Calculated properties

AlB2-type titanium diboride, biaxial ε∥ = -1%, (0001) plane by PBEsol (remark: without LO-TO splitting) -> ω_max(Γ) 943 1/cm
MgGaAlS4 (P4122) by HSEsol -> net magnetization 0.00 μB per atom
YIrH4 (Cmcm) by PBEsol -> net magnetization 0.00 μB per atom
KAgCuF4 (I-4m2) by r²SCAN+rVV10 -> enthalpy of formation -1.91 eV atom⁻¹
monoclinic Rb2CeBr4F2 (C2/m) by r2SCAN -> density 3.67 g/cm^3, decomposition energy ΔEd (compound minus competing phases) 63 meV/atom, cohesive energy per atom 3.89 eV atom⁻¹
monoclinic lithium boron nitride (C2/m) by r²SCAN+rVV10 -> enthalpy of formation -0.96 eV atom⁻¹ [expt.: Li3BN2 (P42/mnm): formation enthalpy = -534 kJ/mol]
trigonal CuMg4AsS3 (P3m1) by HSE06 -> computed energy band gap 1.19 eV
rhombohedral HfWVC2 (R3m) by SevenNet-0 (machine-learned potential) (remark: without LO-TO splitting) -> ω_max(Γ) 646 1/cm